DFT results

crystal  symmetry  case  theory  remark  maximum zone-center phonon frequency (no LO-TO splitting) [cm-1]  measured
Co4 Ni1 Pd1 Y6  I4/mmm  +2.4% uniaxial strain along [100], other dimensions held  r2SCAN meta-GGA  without LO-TO splitting  188  -
La6 P1 Sb5  C2/m  -  MACE-MPA-0 (machine-learned potential)  without LO-TO splitting  170  -
vacancy-ordered double perovskite cesium hafnium chloride  -  -  r2SCAN meta-GGA  without LO-TO splitting  326  -
CaAl2B2O7  R32  at 8 GPa  DFT (PBEsol)  without LO-TO splitting  1326  -
Pt5Ni4Au  P4/mmm  -  EAM (force field)  without LO-TO splitting  241  -
Bi1 In4 P3  Amm2  -  PET-MAD-S 1.6 (machine-learned potential)  without LO-TO splitting  305  -
S1 Se2 Zn3  I-4m2  -  PET-OMat-S (machine-learned potential)  without LO-TO splitting  281  -
Ca2Co2B2P4O16(OH)2·4H2O  P-1  -  r²SCAN+U  has imaginary modes; without LO-TO splitting  3712  -
HfTiCu  P4/mmm  -  DFT (PBEsol)  without LO-TO splitting  259  -
BiSeCl  P3m1  -  PBEsol+D3  doubtful: it relaxed to a cell whose proportions differ from the given one's by over 8%; without LO-TO splitting  196  -
hafnium germanate (HfGeO4)  I4_1/amd  -  r2SCAN meta-GGA  without LO-TO splitting  921  -
CaGe  Cmcm  +3% biaxial strain in the (001) plane  r2SCAN meta-GGA  without LO-TO splitting  212  -
Cu1 Nb7  I4/mmm  -  PET-OMat-S (machine-learned potential)  without LO-TO splitting  218  -
Mo3 Ta1  Fm-3m  -  r2SCAN meta-GGA  without LO-TO splitting  237  -
Na2 Sc1 Se4 Ti1  P2/m  -  SevenNet-0 (machine-learned potential)  without LO-TO splitting  238  -
In1 Rb1 S2  R-3m  -  r2SCAN meta-GGA  without LO-TO splitting  287  -
Be1 Ca1 P2 Sr1  Cmc2_1  -  PET-MAD-S 1.6 (machine-learned potential)  without LO-TO splitting  449  -
Al2 N4 Si1 Zn1  I-42m  -  BEEF-vdW  without LO-TO splitting  802  -
Ba1 O6 Sn1 Te1  P-31c  -  r2SCAN meta-GGA  without LO-TO splitting  691  -
Ga3P2Sb  Imm2  -  r2SCAN meta-GGA  without LO-TO splitting  367  Ga3P2Sb (alloy, F-43m): highest zone-centre phonon = 335 cm⁻¹ (film, Raman scattering)
Cd3 Mg1 Te4  Pmm2  +3.6% shear strain between [001] and [010]  HISS  without LO-TO splitting  256  -
Ag2 Cl6 S1  C2/m  -  r2SCAN meta-GGA  without LO-TO splitting  301  -
B1 Mg2 Pt4 Sc2  I4/mmm  -  PET-OMat-S (machine-learned potential)  without LO-TO splitting  584  -
Cr1 Cu2 S4  I-42m  at 2 GPa  DFT-LDA  without LO-TO splitting  494  -